DFT results

chromium pentafluoride (Pnma) was studied in r2SCAN+U+rVV10, where its formation energy relative to the convex hull equals 15 meV/atom and its density ρ equals 3.03 g cm⁻³.

MgHgZnSe$_{3}$ (P3m1) (under biaxial strain of -1% in the (11-20) plane) was studied in PET-MAD-S 1.6 (machine-learned potential), where its lowest optical phonon frequency at Γ (imaginary shown as negative) equals 29.82 1/cm.

Within r²SCAN, NiPtGe2 (Pmc21) is found to have a bare Drude plasma energy of 4.34 eV, a lowest principal unscreened plasma frequency of 3.38 eV, an energy of the lowest-lying plasmon of 18.95 eV, a solar absorptivity of the opaque material of 44 %, a light transmittance τ$_{v}$ of a 10 nm layer of 21 % and a spectral width of the hyperbolic regime of 0.00 eV.

Ti$_{2}$NbSb (Ama2) was studied in PBEsol (remark: without LO-TO splitting), where its highest Γ-point phonon frequency equals 286 1/cm.

SbBSe (R-3m) (under biaxial strain of +3% in the (0001) plane) was studied in HSE06, where its average DOS within approximately ±0.2 eV of the Fermi level equals 0.110 states/eV per atom.

CoPd$_{4}$Zn (P4/mmm) was studied in PET-OMat-S (machine-learned potential), where its lowest optical phonon frequency at Γ (imaginary shown as negative) equals 76.71 1/cm.

wolframite-type nickel molybdate (elements: metals) was studied in r2SCAN+U, where its lowest antisite pair formation energy equals 3.59 eV.

Within r2SCAN+U, Ba$_{4}$Mn$_{3}$ScO$_{12}$ (R-3m) is found to have a V$_{zz}$ at the Sc nucleus of 1.09 ×10²¹ V/m², an EFG asymmetry parameter η at the Sc site of 0.58, a magnitude of C$_{Q}$(Sc) of 5.77 MHz and a position of the highest-frequency peak in the scandium NQR spectrum of 1.19 MHz.

Within r²SCAN, Mg$_{2}$AgSn$_{2}$ (Cmmm) is found to have an abs. cross section per particle volume (small sphere in water, 400–700 nm) of 8.6 μm²/μm³ and an abs. cross section per particle volume (small sphere in water, 700–1350 nm) of 1.1 μm²/μm³.

C10H26O6P2Sn (P-1) was studied in r2SCAN+rVV10, where its average electron effective mass equals 2.70 m_e.

Within PET-OMat-S (machine-learned potential), ScAl$_{5}$N$_{6}$ (P-4m2) is found to have a compression modulus of 178 GPa.

Within HSE06 with spin–orbit coupling, Sr3GeO (Imma) is found to have an intrinsic conductivity normalised by the relaxation time τ at 300 K of 1.6e-05 ×10¹⁸ per Ω m s, an intrinsic conductivity normalised by the relaxation time τ at 600 K of 0.013 ×10¹⁸ per Ω m s and an intrinsic conductivity normalised by the relaxation time τ at 900 K of 0.16 ×10¹⁸ per Ω m s.

Within PBEsol, Hg3Mg2SeSTe3 (C2221, orthorhombic) (on the lattice of Mg2Cd3SeSTe3) is found to have a directionally averaged hole effective mass (harmonic mean) of 0.154 m_e.

InSi$_{3}$C$_{3}$N (Pm) was studied in r²SCAN, where its average electron effective mass equals 0.43 m_e.

La$_{2}$Ni$_{2}$Te (P-6m2) was studied in r2SCAN+rVV10, where its current spin polarization P (majority minus minority) equals 0.00 %, its square root of the Fermi-surface average of v_F² equals 2.26 10⁵ m/s, its lowest plasma frequency ω$_{p}$ along any direction equals 1.27 eV, its product of bulk resistivity and electron mean free path equals 24.6 10⁻¹⁶ Ω m², its resistivity × electron MFP, best axis equals 19.1 10⁻¹⁶ Ω m² and its resistivity times electron mean free path along the axis where the product is largest equals 58.5 10⁻¹⁶ Ω m².

Within r2SCAN+rVV10, BaSrZn$_{3}$ (Cmcm) is found to have a resistivity–mean free path product along the worst axis of 35.2 ×10⁻¹⁶ Ω m².

RbNb(AsO$_{4}$)$_{2}$ (C2/m) was studied in r²SCAN, where its ⟨V$_{Bader}$⟩(Rb) equals 27.6 Å³, its ⟨V$_{Bader}$⟩(Nb) equals 8.8 Å³, its ⟨V$_{Bader}$⟩(As) equals 8.2 Å³ and its ⟨V$_{Bader}$⟩(O) equals 17.2 Å³.

ZnSnSe (R3m) was studied in MVS, where its computed E$_{gap}$ equals 0.00 eV.

Within HSE06, Pd$_{2}$AuF$_{8}$ (C2/m) is found to have an ε$_{inf}$ of 4.52, a refraction index of 2.13, a birefringence of 0.242, a below-gap reflectance of 0.130 and a high-frequency polarizability α$_{∞}$ of 20.3 Å³ per formula unit.

Within r²SCAN, VRhAs (Pnma) is found to have an average net Bader charge per V atom of 1.15 e, an average net Bader charge per Rh atom of -0.58 e and an average net Bader charge per As atom of -0.57 e.

Within HSE06 with spin–orbit coupling, electrons in BiF5 (I4/m) is found to have a max. power factor/τ (T = 300 K) of 3.9 ×10¹⁰ W/(m K² s), a max. power factor/τ (T = 600 K) of 11 ×10¹⁰ W/(m K² s) and a max. power factor/τ (T = 900 K) of 19 ×10¹⁰ W/(m K² s).

Within PET-MAD-S 1.6 (machine-learned potential), Y$_{3}$Al$_{2}$S$_{6}$ (C2/m) is found to have a compression modulus of 65 GPa.

A neutral O vacancy in LaAlO3 (rhombohedral, charge 0) was studied in r²SCAN (remark: this method missed its lab check), where its E$_{f}$ relative to half a free O$_{2}$ molecule equals 6.72 eV.

Within DSH, germanium diiodide (P6$_{3}$mc) is found to have a computed minimum direct band gap of 2.811 eV. Measurements on GeI2 (P-3m1) find a band gap of 2.59 eV (optical measurement).

Within PBEsol, bismuth niobate (Cmc2$_{1}$) is found to have a directionally averaged hole effective mass (harmonic mean) of 1.443 m_e.

C14H8Se2 (P21/c) (+2% biaxial strain in the (100) plane) was studied in GW (G0W0 from r2SCAN), where its computed E$_{gap}$ equals 4.26 eV.

Within r²SCAN, SrCa$_{5}$Mg$_{3}$ (P6$_{3}$/mcm) is found to have a reflectivity at 450 nm of 59 %, a reflectivity at 550 nm of 62 %, a reflectivity at 633 nm of 75 % and a reflectivity at 650 nm of 77 %.

NaMn$_{2}$Cl$_{6}$ (C2/m) was studied in r2SCAN+U shifted to the HSE06 gap, where its computed offset of the absorption onset above the band gap equals 0.17 eV, its E$_{onset}$ (direct absorption, α = 10/μm) equals 0.65 eV, its direct optical absorption coefficient α at λ = 589 nm equals 12 per μm and its η$_{max}$ of an ideal 0.5 μm thick solar cell (direct transitions only) equals 9.5 %.

Ba6AuP (P-31c) was studied in r²SCAN, where its magnetic moment equals 0.01 μB/atom.

VMo$_{2}$Ge (P4$_{2}$/mmc) was studied in r²SCAN, where its magnitude of C$_{Q}$(Mo) equals 2.25 MHz, its position of the highest-frequency peak in the molybdenum NQR spectrum equals 0.645 MHz, its V$_{zz}$ at the Ge nucleus equals -2.08 ×10²¹ V/m², its EFG asymmetry parameter η at the Ge site equals 0.36, its magnitude of C$_{Q}$(Ge) equals 9.85 MHz and its position of the highest-frequency peak in the germanium NQR spectrum equals 1.62 MHz.

Within r²SCAN, Ni$_{3}$In$_{2}$Se$_{2}$ shandite is found to have a plasma frequency of 3.2 eV, an rms electron speed at E$_{F}$ of 0.35 ×10⁶ m/s, a spin-summed density of states at the Fermi energy of 0.54 per eV per atom, an EPC constant λ of 0.32, a transport electron-phonon coupling constant of 0.33 and a phonon energy at which the cumulative transport electron-phonon coupling reaches half its total of 12 meV.

Within r²SCAN, V6PtAl5 (Immm) is found to have a magnetic moment of 0.00 μB/atom.